First-principles data

SrAuAl in P213 by DFT-r2SCAN -> cell volume per atom 26.5 Å^3/atom
Sc3CoNi in Pmmn by DFT-r2SCAN -> cell volume per atom 17.7 Å^3/atom
ZrTiSi in P-62m, #189 by PET-OMat-S (machine-learned potential) -> cell volume per atom 17.7 Å^3/atom
Cs2AuBr5 in I4mm, #107 by r2SCAN+rVV10 -> cell volume per atom 37.1 Å^3/atom
ErGa in Cmcm, #63 by DFT-r2SCAN -> cell volume per atom 22.9 Å^3/atom
BaMg4Ge2 in P42/mnm, #136 by DFT-r2SCAN -> cell volume per atom 24.2 Å^3/atom
Mg2HgZn2Te5 in R3m by DFT-HSE06 -> cell volume per atom 32.1 Å^3/atom
ScPt2Cd in Fmmm, #69 by DFT-HSE06 -> cell volume per atom 17.0 Å^3/atom
ScHfMo4 in F-43m, #216 by optB88-vdW -> cell volume per atom 18.1 Å^3/atom
RbCa23BiZr3O32 in Amm2 by r2SCAN0 -> cell volume per atom 14.7 Å^3/atom
ScAg5 in C2/m, #12, under biaxial strain of +1% in the (010) plane by HSEsol -> cell volume per atom 17.5 Å^3/atom
Pd3AuGa2 in Ibam, #72 by DFT-r2SCAN -> cell volume per atom 15.8 Å^3/atom
CaH2P2O7 in C2/c, #15 by DFT-r2SCAN -> cell volume per atom 11.9 Å^3/atom
LuZrF7 in P21, #4 by DFT-r2SCAN -> cell volume per atom 15.0 Å^3/atom
CsSbSe2 in P21/c, #14 by B3LYP -> cell volume per atom 43.1 Å^3/atom [measured: volume = 35.65 Å³/atom (diffraction)]
ScHf2Fe9 in R-3m by DFT-PBEsol -> cell volume per atom 13.0 Å^3/atom